The first ionization potential of holmium is 6.02 eV. What is the first ionization potential of iridium? It is 8.97 eV.